According to r2SCAN, TmCrO4Cl (#12) (remark: 4f moments left out) has a magnetic moment of 0.00 Bohr magnetons per atom.
In the lab, RuAl (Pm-3m) shows a volume of 13.39 Å³/atom (diffraction). According to MS2, B2 ruthenium aluminide (#221) has a volume of 13.2 Å^3/atom.
According to r2SCAN+rVV10, 1T-chromium disulfide has a reflectivity for light of wavelength 450 nm of 33 %, a reflectivity for light of wavelength 550 nm of 30 %, a reflectivity for light of wavelength 633 nm of 29 % and a reflectivity for light of wavelength 650 nm of 28 %.
According to r2SCAN, RhGaAl (#107) has an avg. Bader vol. (Rh) of 21.2 Å3, an avg. Bader vol. (Ga) of 14.4 Å3 and an avg. Bader vol. (Al) of 6.4 Å3.
At the r2SCAN+rVV10 level, SrYAgTe2Se (#63) (at 300 K) shows a lattice thermal conductivity along the a axis within a single 100 nm grain of 1.5 W/mK, a b-axis lattice thermal conductivity of a single 100 nm grain of 0.76 W/mK and a single-grain lattice thermal conductivity κ_l (c axis, 100 nm grain) of 1.1 W/mK.
As measured, Si (Ia-3) has a volume of 18.26 Å³/atom (diffraction). At the vdW-DF2 level, BC8 silicon shows a volume of 20.3 Å^3/atom.
At the PBEsol+DMFT level, L12-ordered Fe3Pt (+2.4% biaxial strain in the (110) plane, other dimensions held) shows a largest lasting magnetic moment of any d shell in the paramagnetic regime of 2.507 μ_B and a maximum short-time (τ = 0) d-shell moment of 2.769 μ_B.
According to r2SCAN+rVV10, La7As8 (#2) has a density of 6.02 g/cm³, a cohesive energy per atom of 5.29 eV/atom and a density of states at the Fermi energy of 0.058 per eV per atom.